Calculated properties

When CsLi2N3H6 (Cmcm, #63) is calculated with r2SCAN, the magnetic moment per atom is 0.00 μ_B/atom.
We ran WC on Mg2FeH6 (magnesium iron hexahydride) (Fm-3m, #225) (remark: doubtful: it includes the strain energy of another functional's geometry) and found that its E_form is -0.37 eV atom⁻¹. In the lab, it shows a formation enthalpy of -232.2 kJ/mol.
We ran r2SCAN+rVV10 on SnS (Pmn21) and found that its E_form is -0.47 eV atom⁻¹. Experiment gives SnS (Pnma) a formation enthalpy of -100 kJ/mol, or -0.518 eV/atom (298 K).
We ran r2SCAN on RhCoCu2O4 (P2/m, #10) and found that its magnetic moment per atom is 0.00 μ_B/atom.
When HfLi2N2 (P-3m1, #164) is calculated with HSE06, the calculated direct band gap is 3.86 eV.
We ran LDA on CdSnGe2O7 (C2) (-0.8% biaxial strain in the (001) plane) and found that its calculated energy band gap is 1.78 eV.
When cubic pyrochlore scandium pyrogermanate is calculated with r2SCAN, of the electrons alone, at long wavelengths, the index of refraction (n) is 2.097 and the birefringence δ is 0.000. Experimentally, Sc2Ge2O7 (C2/m) has a refractive index of 1.847.
We ran PBE on rhombohedral aluminium carbide (R-3m, #166) ((0001) biaxial strain, ε = +1%) and found that its ΔE vs. the undeformed cell is 2.933 meV atom⁻¹ and its mean biaxial stress (tension positive) is 3.996 GPa.
When BaHfS3 (barium hafnium sulfide) (P6_3/mmc, #194) is calculated with HSE06, the calculated direct band gap is 0.84 eV.
We ran PBE+D3(BJ) on a sheet of ZrTiTe4 (P2/m) (1 layer) and found that its cleavage energy E_cl is 0.60 J/m2.
When SrCu2O2 (I41/amd) is calculated with r2SCAN, the theoretical density is 5.61 g/cc, the decomposition energy ΔE_d (compound minus competing phases) is 29 meV atom⁻¹ and the cohesion energy is 4.58 eV atom⁻¹. Measurements on it find a density of 5.54 g/cm³ (single crystal, X-ray density, X-ray diffraction).
When ordered Cs0.5Rb0.5H (P4/mmm, #123) is calculated with r2SCAN, the volume is 25.3 Å³ per atom.
We ran r2SCAN+rVV10 on CeNa2Se3 (Cmmm, #65) and found that its volume is 28.2 Å³ per atom.
We ran r2SCAN on Be2ScSi2 (P-3m1, #164) and found that its theoretical density is 2.64 g/cc, its cohesion energy is 4.37 eV atom⁻¹ and its N(E_F) is 0.30 per eV per atom.
We ran MACE-MPA-0 (machine-learned potential) on IrMoWTa (F-43m, #216) and found that its lowest zone-centre optic mode frequency (negative when imaginary) is 109.2 cm^-1.
When Cd2HgLa2As4 (P3m1, #156) is calculated with r2SCAN, the magnetic moment per atom is 0.00 μ_B/atom.
When InPt2Y (Fm-3m, #225) is calculated with PBEsol, the magnetic moment per atom is 0.00 μ_B/atom.
We ran r2SCAN on Ba2AgAsO6 (I4/m, #87) and found that its theoretical density is 6.72 g/cc, its decomposition energy ΔE_d (compound minus competing phases) is 226 meV atom⁻¹ and its cohesion energy is 4.48 eV atom⁻¹.
We ran HSE06@PBE on ZnSr2N2 (I4/mmm, #139) and found that its calculated energy band gap is 1.75 eV.
We ran r2SCAN on Sr2MnFeO5 (P4/mmm) (remark: the magnetic order is undecided) and found that its magnetic moment per atom is 0.00 μ_B/atom.
When GaFe2CrGe2 (Cmmm, #65) (double counting: fixed, kelvin: 600) is calculated with PBEsol+DMFT at 600 K with a fixed double counting, the magnetic-ion contribution to the states at the poorer edge of the DMFT gap (0 if there is no gap or a wide band sets it) is 0.0 %.
We ran PBEsol on LiBSiO4 (I-4) (+1.6% biaxial strain in the (001) plane, other dimensions held) and found that its calculated minimum vertical band gap is 6.723 eV.
When a (001) slab of Cd2P3I (C2/c, #15) (t_film = 3.7 Å) is calculated with SCAN, the valence band maximum below the vacuum level is 5.05 eV.
We ran PBE on CuLuBaSe3 (Cmcm, #63) and found that its electron effective mass m* is 0.56 mₑ.
When a 2D sheet of ZrNBr (zirconium nitride bromide) (double layer, interlayer rotation 180°, Br–Br eclipsed across the interface) is calculated with PBE+D3(BJ), the unit-cell parameter a is 3.626 Å, the average nearest-neighbour interatomic distance is 2.386 Å, the thickness excluding van der Waals radii is 16.77 Å and the distance between the centres of the two layers is 10.21 Å.
When TlH2PO3 (thallium dihydrogen phosphite) (P1, #1) is calculated with r2SCAN+rVV10, the E_form is -1.43 eV atom⁻¹.
We ran r2SCAN on Ir2La (Fd-3m, #227) and found that its theoretical density is 15.22 g/cc, its decomposition energy ΔE_d (compound minus competing phases) is -117 meV atom⁻¹, its cohesion energy is 6.84 eV atom⁻¹ and its N(E_F) is 0.31 per eV per atom.
When WMoC2 (Imm2) is calculated with PBEsol, the volume is 10.2 Å³ per atom.
We ran r2SCAN+U on MoO3 (molybdenum(VI) oxide) (Cm, #8) (without spin polarization) and found that its volume is 13.7 Å³ per atom. In experiments on MoO3 (Pnma), the volume is 12.69 Å³/atom (diffraction).
When K4MnCl6 (potassium hexachloromanganate(II)) (Im-3m, #229) is calculated with r2SCAN+U, the theoretical density is 2.01 g/cc and the decomposition energy ΔE_d (compound minus competing phases) is 52 meV atom⁻¹. In the lab, K4MnCl6 (chloromanganokalite, R-3c) shows a density of 2.31 g/cm³ (single crystal, natural mineral, specific gravity).
When PtPd3Ir4Th4 (Pmmm, #47) is calculated with r2SCAN, the theoretical density is 15.12 g/cc, the cohesion energy is 6.81 eV atom⁻¹ and the N(E_F) is 0.364 per eV per atom.
When Pt3Cs2Se4 (Fmmm, #69) is calculated with HSEsol, the E_form is -0.89 eV atom⁻¹.